Simulation summary

crystal, space group, system, theory, remark, result, measured
CaPdAlSi, "Cmcm, orthorhombic", -, isotropic Eliashberg theory in PBEsol, -, superconducting temperature by isotropic Eliashberg theory 0.7 K, -
FeNiSi, "Pnma, orthorhombic", without spin polarization, r2SCAN, -, density 7.51 g/cm³; cohesive energy 4.85 eV/atom; states at Fermi level 0.815 per eV per atom, -
α-potassium ditelluride, -, -, "r²SCAN+rVV10, averaged at 300 K", -, mean hole mass 1.18 mₑ, -
CsLiCrO4, F-43m, -3% biaxial strain in the (111) plane, PBE, doubtful, hole mass (harmonic mean over directions) 2.576 m_e, -
nickel orthosilicate, "Fd-3m, cubic", -, WC, -, largest spin moment on one atom 1.567 μB, "Ni2SiO4 (Pnma): ordered moment 2.08 μB (for Ni, the larger of two sites' moments, at 2 K, by neutron diffraction, on a powder)"
cubic lead scandium tantalate, -, -, r2SCAN, -, volume 13.4 Å³ per atom, -
SrNpF5, "Cc, monoclinic", -, r2SCAN, the magnetic order is undecided, net moment 0.57 μB per atom, -
bismuth tellurochloride, "P6_3mc, hexagonal", "atomically thin sheet, 1 monolayer", PBE+D3(BJ), -, cleavage energy 0.30 J/m², -
GaInO3, "R-3c, rhombohedral", -, r2SCAN, doubtful, hole mass (harmonic mean over directions) 1.470 m_e, -
NaMnVF6, P42nm, +1% biaxial strain in the (001) plane, HSEsol, -, largest spin moment on one atom 4.636 μB, -
KAuC3, "P-3m1, trigonal", -, r²SCAN+rVV10, -, least plasma energy over polarisations 0.66 eV; share of sunlight that a flat surface absorbs 57 %; plasmonic quality −ε1/ε2 at 633 nm 0.00; reflectance at 633 nm 38 %, -
indium monotelluride, -, "atomically thin sheet, bilayer, one layer rotated by 180°, Te directly above Te", PET-OMat-S+D3(BJ) (machine-learned potential), -, binding energy of the two layers 0.168 J/m², -
scheelite-type strontium molybdate, -, -, r2SCAN, -, "electronic permittivity 3.46; lowest optical vibration at Γ 96 cm⁻¹; highest vibration at Γ, with the longitudinal shift 917 cm⁻¹", -
TaSTe, "R3m, rhombohedral", "atomically thin sheet, 1 monolayer", LDA, -, cleavage energy 0.28 J/m², -
bcc rubidium, -, -, r2SCAN, -, volume 93.8 Å³ per atom, "volume 88.23 Å³/atom (77 K, diffraction)"
CdZnS2(11-20) slab, "R3m, rhombohedral", thickness t = 9.9 Å, PBEsol, -, surface ionization energy 5.96 eV, -